Simulation summary

We ran DFT-r2SCAN on orthorhombic epsilon-Ga$_2$O$_3$ (at 300 K) and found that its lattice thermal conductivity κ$_L$ of an individual 100 nm crystallite along the a axis is 2.9 W/m·K, its intragranular κ$_{lat}$ along the b axis (grain size 100 nm) is 2.4 W/m·K and its c-axis κ$_{ph}$ within one 100 nm crystallite is 1.9 W/m·K. When C$_3$H$_7$N$_4$Cl (C2/c, no. 15) is calculated with r2SCAN+rVV10, the average volume per atom is 9.3 A^3/atom. Experiment gives C3H7N4Cl (C2/c) a volume of 9.80 Å³/atom (233 K, diffraction). When HfZrFeIr (F-43m, no. 216) is calculated with DFT-r2SCAN, the magnetization is 0.18 T and the spin polarisation at the Fermi level is 75 %. We ran DFT-r2SCAN on AgInCr$_4$Se$_8$ (F-43m, no. 216) and found that its occupation n_4d per Ag atom is 9.8, its centroid of the occupied Ag 4d PDOS (E$_{VBM}$ = 0) is -3.49 eV, its occupation n_5s per In atom is 1.0, its centroid of the occupied In 5s PDOS (E$_{VBM}$ = 0) is -6.51 eV, its occupation n_5p per In atom is 1.5 and its occupation n_3d per Cr atom is 4.7. We ran DFT-r2SCAN on TaCo$_6$Al$_5$ (Cmmm, no. 65) and found that its bulk modulus B is 184 GPa. When La$_2$Sc$_2$Ge$_2$H (I4/mmm, no. 139) is calculated with DFT-r2SCAN, the principal EFG component V$_{zz}$ at the La site is 3.56 ×10²¹ V/m², the η$_Q$(La) is 0.00, the magnitude of the La quadrupole coupling constant is 17.7 MHz, the maximum lanthanum nuclear quadrupole resonance (NQR) frequency is 3.80 MHz, the principal EFG component V$_{zz}$ at the Sc site is 1.40 ×10²¹ V/m² and the η$_Q$(Sc) is 0.05. When NiAs-type CrTe is calculated with DFT-r2SCAN, the vibrational free energy at 50 K is 21 meV per atom, the vibrational free energy at 100 K is 15 meV per atom, the vibrational free energy at 200 K is -10 meV per atom, the vibrational free energy at 298 K is -48 meV per atom, the vibrational free energy at 600 K is -207 meV per atom and the vibrational free energy at 1000 K is -477 meV per atom. We ran DFT-r2SCAN on CdZnS2 (I-42d) and found that its energy above the convex hull is 8 meV per atom, its atomization energy per atom is 3.00 eV/atom and its calculated density is 4.51 g cm⁻³.